H3PO3 (Pna21) by r2SCAN+rVV10 => average volume per atom 9.9 A^3/atom
tetragonal RbNi(CN)2Cl (I4/mmm) by r2SCAN meta-GGA => average volume per atom 19.5 A^3/atom
tetragonal Ag2TeI4 (I4/m), +1.6% equibiaxial strain in (100) by r2SCAN meta-GGA => average volume per atom 38.3 A^3/atom
tetragonal U4Te3O4 (I4/mmm) by GGA-PBEsol => average volume per atom 18.9 A^3/atom
orthorhombic NdP3O9 (C222_1) by r2SCAN meta-GGA => average volume per atom 13.5 A^3/atom [experimental value: volume 13.35 Å³/atom (diffraction)]
rhombohedral YPd4Cu2Al (R-3m) by r2SCAN meta-GGA => average volume per atom 15.4 A^3/atom
hexagonal YNiIn (P-62m), +3% equibiaxial strain in (10-10) by GGA-PBEsol => average volume per atom 20.0 A^3/atom
orthorhombic YMnO3 by r2SCAN meta-GGA => average volume per atom 11.3 A^3/atom [experimental value: YMnO3 (P63cm): volume 12.49 Å³/atom (diffraction)]